## LaAuGa (C2/m)
r2SCAN results
volume: 23.5 Å³ per atom

## tetragonal Fe₂Ni₃Pd (P4/mmm)
SevenNet-l3i5 (machine-learned potential) results
volume: 11.9 Å³ per atom

## InGaAl2P4 (P-4m2)
r2SCAN results
volume: 21.6 Å³ per atom

## ZrMoN (P4/nmm)
r2SCAN results
volume: 13.5 Å³ per atom

## hexagonal Ta₃B₂S (P6₃/mmc)
MACE-MPA-0 (machine-learned potential) results
volume: 13.2 Å³ per atom

## rhombohedral PbTiS₂ (R3̄m)
r2SCAN+rVV10 results
volume: 21.9 Å³ per atom

## monoclinic NaAlW₂O₈ (sodium aluminum tungstate) (C2/c)
r2SCAN+U results
volume: 14.0 Å³ per atom

## monoclinic AgAu₅Zn₄ (C2/m)
HSE06 results
volume: 16.3 Å³ per atom

## anti-rutile dititanium nitride, ε_biax = -1.2% in the (100) plane
r2SCAN+D3(BJ) results
volume: 12.0 Å³ per atom
experimental value: unstrained Ti2N (P42/mnm): volume = 12.37 Å³/atom (diffraction)

## rhombohedral Ag₁₂Au₆Al (R3̄)
r2SCAN results
volume: 17.8 Å³ per atom

## Cs3PaNp2Se6 (C2/m)
r2SCAN+rVV10 results
volume: 33.4 Å³ per atom

## AlB2-type VB2 (P6/mmm), +3% uniaxial strain along [0001]
r2SCAN results
volume: 7.9 Å³ per atom
experimental value: unstrained VB2 (P6/mmm): volume = 7.93 Å³/atom (295 K, diffraction)

## tetragonal Cs₂PdSe₈ (I4₁/acd)
r2SCAN results
volume: 34.8 Å³ per atom

## TiNb4 (R-3m)
HSE06 results
volume: 17.7 Å³ per atom

## monoclinic PdV₂O₆ (C2/c)
r2SCAN results
volume: 13.9 Å³ per atom

## Ca2AlGaO5 (Cm)
r2SCAN results
volume: 11.8 Å³ per atom